Simulation summary

Formula; Symmetry; System; Functional; Result; measured
B1 NaCl; -; pressure: 4 GPa; DFT-PBEsol; "G_H 20.42 GPa; E_VRH 53.08 GPa; elastic modulus C11 98.35 GPa; elastic modulus C12 17.06 GPa; elastic modulus C44 12.38 GPa"; "NaCl (Fm-3m) at ambient pressure: Young's modulus 39.96 GPa, C44 13.31 GPa (4.2 K); NaCl (halite, Fm-3m) at ambient pressure: shear modulus 14.9 GPa (isotropic polycrystalline average); NaCl (rock salt, Fm-3m) at ambient pressure: C11 49 GPa, C12 12.9 GPa (single crystal, bending and torsion)"
SnCd2SSe2; I4mm, No. 107; -; DFT-PBEsol; "G_H 25.94 GPa; E_VRH 68.71 GPa; elastic modulus C11 89.04 GPa; elastic modulus C12 64.40 GPa; elastic modulus C13 36.97 GPa; elastic modulus C33 132.7 GPa"; -